Formula & Symmetry & Case & Functional & Remark & Result & lab value \\
\hline
Sr$_2$Bi$_2$O$_2$Se$_3$ & C2/m, no. 12 & - & DFT (r2SCAN) & - & Frohlich constant for electrons 1.66; electron polaron binding energy E$_p$ 41 meV; effective mass of the electron polaron 0.53 m0; valence-band Fröhlich constant 1.73; hole polaron binding energy 42 meV; polaronic hole mass 0.66 m0 & - \\
Tl$_2$AsOF$_5$ & I4mm, no. 107 & - & r2SCAN+rVV10 & - & m$_n$* parallel to the (001) plane 0.57 m0; effective electron mass in the c direction 1.3 m0 & - \\
Co$_2$NiAl$_3$ & P4/mmm, no. 123 & - & DFT (r2SCAN) & - & average volume per atom 11.6 Å³/atom & - \\
CaMgSi & Pnma & - & AM05 & - & longitudinal wave velocity v$_l$ 6.88 km/s; transverse sound speed c$_T$ 4.27 km/s; T$_{Debye}$ 497 K & - \\
LiMg$_2$Ga & Fm$\bar{3}$m, no. 225 & hole carriers & HSE06 with spin–orbit coupling & - & thermoelectric power at 300 K and a carrier density of 1e+18 cm⁻³ -4 μV K⁻¹; thermoelectric power at 300 K and a carrier density of 1e+19 cm⁻³ -4 μV K⁻¹; thermoelectric power at 300 K and a carrier density of 1e+20 cm⁻³ -3 μV K⁻¹; thermoelectric power at 300 K and a carrier density of 1e+21 cm⁻³ 2 μV K⁻¹ & - \\
Sr$_2$NiCuGe$_4$ & Amm2, no. 38 & - & DFT (r2SCAN) & - & average volume per atom 20.2 Å³/atom & - \\
CO$_2$ & P4$_2$/mnm, no. 136 & P = 4 GPa & CAM-B3LYP & - & computed band gap E$_g$ 11.65 eV & - \\
Au$_2$AgIn$_2$Sn & P$\bar{4}$m2, no. 115 & - & PET-OMAD-S (machine-learned potential) & - & E$_f$ -0.14 eV/atom & - \\
α-MnMoO$_4$ & C2/m, no. 12 & - & revPBE+D3 & D3 may have made this false & E$_f$ -1.82 eV/atom & formation enthalpy = -1190 kJ/mol (298 K, thermochemical tables) \\
monoclinic HfO2 & P21/c & In on Hf's site next to Si on Hf's site & PBE0 & - & (0/-) defect level above the top of the valence band 1.50 eV & - \\
Pt$_7$IrO$_{15}$F & R3, no. 146 & (01$\bar{1}$2) face & DFT (r2SCAN) & - & surface energy 1.57 J m⁻² & - \\
W2MoSe6 & P-6m2 & +1.5% biaxial strain in the (0001) plane & PET-MAD-S 1.6+D3(BJ) (machine-learned potential) & - & strain energy 5.971 meV per atom; average in-plane stress (tensile positive) 2.921 GPa & - \\
Ba$_3$CrTi$_2$O$_9$ & C2/m, no. 12 & - & r2SCAN+U & - & E$_{hull}$ 42 meV per atom; crystallographic density D$_x$ 6.21 g/cm3 & - \\
Co2CrGa & Fm-3m & - & DFT (r2SCAN) & - & imaginary part of the interband dielectric function at 3 eV 34; imaginary part of the interband dielectric function at 5 eV 6.1 & - \\
Sr$_2$CdS$_3$ & Immm, no. 71 & - & DFT-PBEsol & - & θ$_D$^el 285.6 K & - \\
Li$_2$ZnSiO$_4$ & P2$_1$/c, no. 14 & 300 K & DFT (r2SCAN) & - & lattice thermal conductivity (κ$_l$) along [100] 10 W/(m K); lattice thermal conductivity along the b axis 8.6 W/(m K); LTC along the c-axis 10 W/(m K) & - \\